Calculated properties

| crystal | symmetry | system | experiment | method | remark | result |
|---|---|---|---|---|---|---|
| Ge2B2O5 | P1 | at 300 K | - | r2SCAN | - | upper cut-off frequency enclosing 50% of the integrated spectral thermal conductivity κ(ω) 40 1/cm; upper cut-off frequency enclosing 90% of the integrated spectral thermal conductivity κ(ω) 97 1/cm |
| Pmn2_1 Cu2MgSiS4 (010) on an I-42m Cu2CdSiTe4 (103) substrate | - | - | - | r2SCAN+rVV10 with HSE06 band edges | - | valence band discontinuity ΔEv (positive if higher in Cu2MgSiS4) -1.04 eV; conduction band discontinuity ΔEc (positive if higher in Cu2MgSiS4) 0.929 eV |
| GdIr2Si2 | P4/nmm | - | - | r2SCAN | - | total DOS at the Fermi energy calculated with SOC 0.41 per eV per atom |
| defect chalcopyrite ZnAl2Te4 | - | antisite Te on the Zn sublattice (Te_Zn) | - | DD-RSH-CAM | - | transition level ε(2+/+) measured from the VBM 0.25 eV; transition level ε(2+/+) measured down from the CBM 2.45 eV; transition level ε(+/0) measured from the VBM 0.69 eV; transition level ε(+/0) measured down from the CBM 2.01 eV; transition level ε(0/-) measured from the VBM 1.66 eV; transition level ε(0/-) measured down from the CBM 1.04 eV |
| Pm-3m MgPd (100)/P-3m1 CaMg2Bi2 (0001) | - | - | - | r2SCAN+rVV10 | - | shortest interfacial contact distance 2.56 Å; interface dipole 1.18 eV |
| Ta3Nb2Ru | Imma, No. 74 | - | - | r2SCAN | - | L* value 81; a* -1; yellowness (b*) 2; C*ab 2 |
| CaSnWO6 | P-31c, No. 163 | for T = 300 K | - | r2SCAN | - | third-order force as a percentage of the second-order force for classical thermal displacements 15; 100 × τ_4ph⁻¹/τ_total⁻¹ for heat-carrying modes 5; coherences' conductivity κC as a percentage of total lattice thermal conductivity 7 |
| TlNpSn2I8 | P2/m, No. 10 | - | - | r2SCAN+U | - | average Bader volume of Tl 33.1 Å^3; average Bader volume of Np 24.0 Å^3; average Bader volume of Sn 26.5 Å^3; average Bader volume of I 52.7 Å^3 |
| KOH·4H2O | P21/c | - | - | r2SCAN+rVV10 | - | conduction-band mass along the layers 0.52 m0; electron effective mass mn* (density of states) 0.52 m0; effective conduction band density of states (300 K) 9.4e+18 per cm³; ΔE to next CB 1.35 eV; hole effective mass mh* 20 m0; in-plane hole effective mass 14 m0 |
| NiAlTeO6 | P42nm | - | - | HSE06 | - | theoretical bandgap energy 2.14 eV |
| spinel Mg2GeO4 | - | - | volume 10.01 Å³/atom (diffraction) | WC | - | cell volume per atom 10.2 Å^3/atom |
| Ca2Rh2Si | C2/c, No. 15 | - | - | r2SCAN | - | shear modulus μ 30.4 GPa; Young's modulus E 80.9 GPa; ν 0.33; ρ 5.19 g/cm3; bulk modulus B 78.5 GPa; Ranganathan–Ostoja-Starzewski anisotropy index 0.52 |
| Cu2Al | Cmcm | (001) surface, 6.4 Å film | - | mBEEF | - | density of electronic states g(E) within roughly 0.2 eV on either side of the Fermi level 0.380 states/eV per atom |
| Hg3BrF | Imm2 | - | - | HSE06 | - | theoretical Eg (direct) 1.54 eV; theoretical SOC-corrected band gap 1.47 eV; theoretical spin-orbit-corrected direct band-gap energy 1.56 eV |
| Rb3CePu3S8 | R-3m, No. 166 | - | - | r2SCAN+rVV10 | One compound that might be among its lowest competing phases, CePu2S5 (structure by analogy, space group Pna2_1, with 32 atoms in its primitive cell), went uncalculated, so the energy above the hull may be too low | energy above the convex hull 11 meV atom⁻¹ |
| melt-quenched amorphous SiH (atomic ratio Si:H = 71:29, density 2.056 g/cm³) | - | - | - | r2SCAN+rVV10 | a learned potential made the glass | 300 K min. thermal conductivity (Cahill-Pohl) 1.1 W m-1 K-1; high-temperature limit of the Cahill-Pohl minimum thermal conductivity 1.3 W m-1 K-1; longitudinal sound speed cL 6.78 km/s; transverse acoustic velocity 3.85 km/s |